Computed values

| Crystal | Space group | System | Method | Remark | Result | experiment |
|---|---|---|---|---|---|---|
| LiCd3 | Pm-3m, cubic | - | DFT-LDA | - | formation energy -0.2 eV/atom | - |
| Sr8Rh3TiO16 | I-42m, tetragonal | - | r²SCAN | - | states at the Fermi level per eV per atom of its element (Sr 4d) 0.041; states at the Fermi level per eV per atom of its element (Rh 4d) 1.67; states at the Fermi level per eV per atom of its element (Ti 3d) 0.040; states at the Fermi level per eV per atom of its element (O 2p) 0.21 | - |
| TiGa2Al | I-4m2 | - | r²SCAN | - | interband ε2 (3 eV) 23; interband ε2 (5 eV) 17 | - |
| SrZnCl4 | I41/a | - | r2SCAN+rVV10 | - | highest phonon frequency 315 cm-1; highest longitudinal phonon frequency at gamma 315 cm-1; mean phonon frequency 154 cm-1; Debye temperature of the mean phonon frequency 296 K; widest phonon gap 26 cm-1; zero point energy 28.7 meV/atom | - |
| CoPt2Zn | I4/mmm, tetragonal | - | r²SCAN | - | sizes of spin moments (with spin-orbit coupling, Co) 2.11 μB; sizes of spin moments (with spin-orbit coupling, Pt) 0.18 μB; net spin moment (with spin-orbit coupling) 2.33 μB per formula unit | - |
| GaAl3As2P2 | Pm, monoclinic | - | r²SCAN | - | mean distance from P to its 4 nearest neighbours 2.378 Å | - |
| Ta4Co5 | I4/mmm, tetragonal | - | r²SCAN | - | magnetisation 0.40 T; spin polarisation at Fermi level 25 % | - |
| Tl2UTe3 | C2/m, monoclinic | - | r2SCAN+rVV10 | - | volume 36 Å³/atom | - |
| Ba3(AsO4)2 | R-3m, rhombohedral | - | r²SCAN | - | volume at 300 K 16.09 Å³/atom; density at 300 K 5.48 g/cm³; static bulk modulus 77 GPa | volume 15.63 Å³/atom (diffraction), density 5.6 g/cm³ (trigonal) |
| C28H8F10S4 | P-1, triclinic | - | r2SCAN+rVV10 shifted to the HSE06 gap | - | onset of direct absorption at 10 per μm 1.97 eV; efficiency of an ideal solar cell 0.5 μm thick by direct absorption 21.9 % | - |
| BaMnO2(110) slab | I-42d, tetragonal | - | r²SCAN | - | surface ionization energy 2.2 eV | - |
| CaPd3Ge2 | C2/m, monoclinic | - | r²SCAN | - | states at the Fermi level 0.42 per eV per atom | - |
| fluorite-type PtAl2 | - | - | GGA-PBEsol | - | density of states within about 0.4 eV of the Fermi level 0.394 states/eV per atom | - |
| 1:2 ordered perovskite Ba3MgNb2O9 | - | V_Mg^×, Mg-rich chemical potentials | r²SCAN | - | unrelaxed formation energy 10.88 eV; change of net moment 0.0 μB | - |
| Sr2ZrMoO6 | P21/c, monoclinic | - | HSE | - | sizes of the largest moments within atomic spheres (Mo) 1.06 μB | - |
| Janus SnSeS | P3m1, trigonal | S_Se, optimal growth conditions for forming the defect | r2SCAN+rVV10 with HSE06 band edges | further charges may be stable | formation energy with Fermi level at valence band top (charge 0) -0.10 eV | - |
| Cs2LiVO4 | Cmc21 | (041) surface, ending in Cs over O, CsLi, 2 O, Li and V, from the bulk band edges | r²SCAN | - | surface electron affinity 0.0 eV | - |
| Ni2HfSnO6 | R3, rhombohedral | - | r2SCAN+U | - | mean electron effective mass 0.41 m_e | - |
| CdHgZn2Te4 | Cm, monoclinic | +2% [100] uniaxial strain | Stillinger-Weber (force field) | - | lowest optical phonon at the zone centre (negative if imaginary) 47.80 cm⁻¹ | - |
| SrScAsH2 | Cmcm | - | r²SCAN | - | quadrupole coupling size (Sc) 2.43 MHz; highest NQR line (Sc) 0.521 MHz; field gradient Vzz (As) 4.01 ×10²¹ V/m²; field gradient's asymmetry (As) 0.14; quadrupole coupling size (As) 30.1 MHz; highest NQR line (As) 15.1 MHz | - |
| Sr2CuTeS5 | Cmc21 | - | r²SCAN | - | sizes of spin moments (with spin-orbit coupling, Cu) 0.24 μB | - |
| Ruddlesden-Popper Ba2SnO4 | I4/mmm | - | DD-RSH-CAM | - | computed band gap 5.6 eV | - |
| Ni4Zn3Al | I4/mmm, tetragonal | keeping the Pt4Zn3Al lattice | GGA-PBEsol | without LO-TO splitting | highest zone-center phonon frequency 235 cm-1 | - |
| Pm-3m TmMg(100) on R-3m AgInO2(01-12) | - | - | r2SCAN+rVV10 | this method failed a lab check: work of separation | work of separation 5.60 J/m² | - |